First-principles data

formula & symmetry & case & method & result & lab value \\
\hline
orthorhombic NbSbSn & Fmmm & - & PBEsol+DMFT at 600 K with a fixed double counting, paramagnetic & energy gap from paramagnetic DMFT 0.0 eV; m*/m$_{band}$ (DMFT) 1.08; coefficient of the T-linear electronic heat capacity per formula unit in DMFT 2.7 mJ/(mol K²); maximum root-mean-square z component of the instantaneous local moment in DMFT 1.73 μB; max. long-lived local moment m$_z$ (DMFT, PM phase) 0.08 μB & - \\
cubic NiPd$_7$ & Fm-3m & - & PBEsol+DMFT at 600 K with a fixed double counting, paramagnetic & energy gap from paramagnetic DMFT 0.0 eV; maximum root-mean-square z component of the instantaneous local moment in DMFT 1.06 μB; max. long-lived local moment m$_z$ (DMFT, PM phase) 0.84 μB & - \\
cubic Co$_2$FeGa & Fm-3m & double counting: fixed, kelvin: 600 & r2SCAN+DMFT at 600 K with a fixed double counting, paramagnetic & energy gap from paramagnetic DMFT 0.0 eV; max. long-lived local moment m$_z$ (DMFT, PM phase) 2.61 μB; maximum root-mean-square z component of the instantaneous local moment in DMFT 2.82 μB & Co2FeGa (Fm-3m): band gap 0 eV (metallic, no gap) \\
orthorhombic CFe$_2$GaY & Cmcm & u: 4.9, j: 0.64, double counting: fixed, bands: pbesol, kelvin: 600 & PBEsol+DMFT at 600 K with U = 4.9 eV, J = 0.64 eV and a fixed double counting, paramagnetic & energy gap from paramagnetic DMFT 0.0 eV; m*/m$_{band}$ (DMFT) 1.90; coefficient of the T-linear electronic heat capacity per formula unit in DMFT 44.5 mJ/(mol K²); max. long-lived local moment m$_z$ (DMFT, PM phase) 0.67 μB; maximum root-mean-square z component of the instantaneous local moment in DMFT 1.81 μB & - \\
HfFeAl & Cmcm & double counting: fixed, bands: pbesol, kelvin: 600 & PBEsol+DMFT at 600 K with a fixed double counting, paramagnetic & energy gap from paramagnetic DMFT 0.0 eV; m*/m$_{band}$ (DMFT) 2.10; coefficient of the T-linear electronic heat capacity per formula unit in DMFT 22.0 mJ/(mol K²); DMFT persistent local moment 0.98 μB; maximum root-mean-square z component of the instantaneous local moment in DMFT 2.02 μB & - \\
tetragonal AsFeLi & P4/nmm & double counting: fixed, bands: r2scan, kelvin: 600 & r2SCAN+DMFT at 600 K with a fixed double counting, paramagnetic & energy gap from paramagnetic DMFT 0.0 eV; max. long-lived local moment m$_z$ (DMFT, PM phase) 0.50 μB; maximum root-mean-square z component of the instantaneous local moment in DMFT 1.84 μB & - \\
monoclinic CaO$_6$V$_3$ & C2 & double counting: fixed, bands: r2scan, kelvin: 600 & r2SCAN+DMFT at 600 K with a fixed double counting, paramagnetic & energy gap from paramagnetic DMFT 0.0 eV; max. long-lived local moment m$_z$ (DMFT, PM phase) 1.78 μB; maximum root-mean-square z component of the instantaneous local moment in DMFT 2.08 μB & - \\
orthorhombic O$_8$Os$_3$Ru & Immm & double counting: following, bands: r2scan, kelvin: 600 & r2SCAN+DMFT at 600 K, paramagnetic & energy gap from paramagnetic DMFT 0.0 eV; m*/m$_{band}$ (DMFT) 1.04; coefficient of the T-linear electronic heat capacity per formula unit in DMFT 17.5 mJ/(mol K²); max. long-lived local moment m$_z$ (DMFT, PM phase) 0.14 μB; maximum root-mean-square z component of the instantaneous local moment in DMFT 1.28 μB & - \\
cubic AlMn$_2$Ru & F-43m & - & r2SCAN+DMFT at 600 K with a fixed double counting, paramagnetic & energy gap from paramagnetic DMFT 0.0 eV; maximum root-mean-square z component of the instantaneous local moment in DMFT 3.29 μB; DMFT persistent local moment 2.97 μB & - \\
tetragonal AsFeMg & P4/nmm & double counting: fixed, bands: pbesol, kelvin: 600 & PBEsol+DMFT at 600 K with a fixed double counting, paramagnetic & energy gap from paramagnetic DMFT 0.0 eV; max. long-lived local moment m$_z$ (DMFT, PM phase) 2.26 μB; maximum root-mean-square z component of the instantaneous local moment in DMFT 2.54 μB & - \\
trigonal CHfInNb & P-3m1 & - & r2SCAN+DMFT at 600 K with a fixed double counting, paramagnetic & energy gap from paramagnetic DMFT 0.0 eV; m*/m$_{band}$ (DMFT) 1.05; coefficient of the T-linear electronic heat capacity per formula unit in DMFT 2.5 mJ/(mol K²); maximum root-mean-square z component of the instantaneous local moment in DMFT 1.69 μB; max. long-lived local moment m$_z$ (DMFT, PM phase) 0.07 μB & - \\
tetragonal Co$_4$V & I4/m & double counting: fixed, bands: pbesol, kelvin: 600 & PBEsol+DMFT at 600 K with a fixed double counting, paramagnetic & energy gap from paramagnetic DMFT 0.0 eV; m*/m$_{band}$ (DMFT) 1.72; coefficient of the T-linear electronic heat capacity per formula unit in DMFT 39.1 mJ/(mol K²); max. long-lived local moment m$_z$ (DMFT, PM phase) 0.44 μB; maximum root-mean-square z component of the instantaneous local moment in DMFT 1.88 μB & - \\